Compound  Space group  Functional  Remark  Result  experiment
tetragonal CsNPtSeU  P4/nmm  PBE  -  maximum local moment m_max 1.21 Bohr magnetons; magnetization 0.14 T; abs(P(EF)) 74 %; ferromagnetic stabilization energy relative to the lowest competing magnetic order 0.0 meV per magnetic atom  -
trigonal F2MnNa3O3Sc  P3m1  r²SCAN+U  -  maximum local moment m_max 3.95 Bohr magnetons; magnetization 0.00 T; ferromagnetic stabilization energy relative to the lowest competing magnetic order -151 meV per magnetic atom  -
PbNi3Mn4O12  Im-3  r2SCAN  -  maximum local moment m_max 2.47 Bohr magnetons  -
monoclinic CNaO3  P21/c  r2SCAN  the magnetic order is undecided  maximum local moment m_max 0.30 Bohr magnetons; magnetization 0.19 T; ferromagnetic stabilization energy relative to the lowest competing magnetic order 0.0 meV per magnetic atom  -
orthorhombic BrI3Mn4O2  Amm2  r2SCAN  -  maximum local moment m_max 3.95 Bohr magnetons; magnetization 0.00 T; ferromagnetic stabilization energy relative to the lowest competing magnetic order -159 meV per magnetic atom  -
cubic Cr2O4Sr  Fd-3m  PBE  -  maximum local moment m_max 2.47 Bohr magnetons; magnetization 0.79 T; ferromagnetic stabilization energy relative to the lowest competing magnetic order 1 meV per magnetic atom  -
KFeAsO4  R-3  r²SCAN+U  -  maximum local moment m_max 3.47 Bohr magnetons; magnetization 0.00 T; ferromagnetic stabilization energy relative to the lowest competing magnetic order -5 meV per magnetic atom  -
Ca2CoSnO6  P21/c  PBE  -  maximum local moment m_max 0.74 Bohr magnetons; magnetization 0.00 T; ferromagnetic stabilization energy relative to the lowest competing magnetic order -1 meV per magnetic atom  -
cubic Cu4MnSn  F-43m  r2SCAN  -  maximum local moment m_max 4.25 Bohr magnetons; magnetization 0.00 T; abs(P(EF)) 0.0 %; ferromagnetic stabilization energy relative to the lowest competing magnetic order -53 meV per magnetic atom  ordered moment 4.7 μB (for Mn, at 22 K, by neutron diffraction)
hexagonal Co2In9K  P6/mmm  r2SCAN  -  maximum local moment m_max 0.66 Bohr magnetons; magnetization 0.00 T; abs(P(EF)) 0.0 %; ferromagnetic stabilization energy relative to the lowest competing magnetic order -6 meV per magnetic atom  -
Cs2Ni(PO4)(OH)  P21/m  r2SCAN  the magnetic order is undecided  maximum local moment m_max 1.63 Bohr magnetons; magnetization 0.12 T; ferromagnetic stabilization energy relative to the lowest competing magnetic order 0.0 meV per magnetic atom  -
monoclinic Ca4O9U2  C2/c  r2SCAN  -  maximum local moment m_max 0.87 Bohr magnetons; magnetization 0.00 T; ferromagnetic stabilization energy relative to the lowest competing magnetic order -4 meV per magnetic atom  -
orthorhombic CrCuMnO4  Imma  r²SCAN+U  -  maximum local moment m_max 3.17 Bohr magnetons; magnetization 0.97 T; abs(P(EF)) 100 %; ferromagnetic stabilization energy relative to the lowest competing magnetic order 26 meV per magnetic atom  -
orthorhombic Co2N3V  Cmc21  r2SCAN  -  maximum local moment m_max 2.03 Bohr magnetons; magnetization 0.00 T; ferromagnetic stabilization energy relative to the lowest competing magnetic order -162 meV per magnetic atom  -
orthorhombic CoLi4O4  Cmcm  HSE06  -  maximum local moment m_max 3.12 Bohr magnetons; magnetization 0.00 T; ferromagnetic stabilization energy relative to the lowest competing magnetic order -24 meV per magnetic atom  -
tetragonal FeGa2  I4/mmm  r2SCAN  -  maximum local moment m_max 2.41 Bohr magnetons; magnetization 0.00 T; abs(P(EF)) 0.0 %; ferromagnetic stabilization energy relative to the lowest competing magnetic order -21 meV per magnetic atom  -
cubic Co6Ni16SnY6  Fm-3m  r2SCAN  -  maximum local moment m_max 1.87 Bohr magnetons; magnetization 0.37 T; abs(P(EF)) 22 %; ferromagnetic stabilization energy relative to the lowest competing magnetic order 29 meV per magnetic atom  -
Li2Mn5F12  C2/m  PBE  -  maximum local moment m_max 4.21 Bohr magnetons; magnetization 0.70 T; ferromagnetic stabilization energy relative to the lowest competing magnetic order -28.2 meV per magnetic atom  -
hexagonal Ni2Re  P63/mmc  r2SCAN  -  maximum local moment m_max 0.59 Bohr magnetons; magnetization 0.40 T; abs(P(EF)) 14 %; ferromagnetic stabilization energy relative to the lowest competing magnetic order 16 meV per magnetic atom  -
Sr3Cu2O6  I4/mmm  r2SCAN  -  maximum local moment m_max 0.68 Bohr magnetons; magnetization 0.00 T; abs(P(EF)) 0.0 %; ferromagnetic stabilization energy relative to the lowest competing magnetic order -39 meV per magnetic atom  -
orthorhombic Fe2Li5N4  I222  PBE  -  maximum local moment m_max 2.13 Bohr magnetons; magnetization 0.00 T  -
hexagonal MnO  P63/m  r²SCAN+U  -  maximum local moment m_max 3.95 Bohr magnetons; magnetization 0.00 T; ferromagnetic stabilization energy relative to the lowest competing magnetic order -112 meV per magnetic atom  MnO (rocksalt with rhombohedral distortion below the Neel temperature, Fm-3m): ordered moment 4.892 μB (for Mn)
orthorhombic EuO4Y2  Cmcm  r2SCAN  -  maximum local moment m_max 6.62 Bohr magnetons; magnetization 0.00 T; ferromagnetic stabilization energy relative to the lowest competing magnetic order -5 meV per magnetic atom  -
triclinic LiMoO3  P-1  r2SCAN  -  maximum local moment m_max 0.38 Bohr magnetons; magnetization 0.00 T; abs(P(EF)) 0.0 %; ferromagnetic stabilization energy relative to the lowest competing magnetic order -5 meV per magnetic atom  -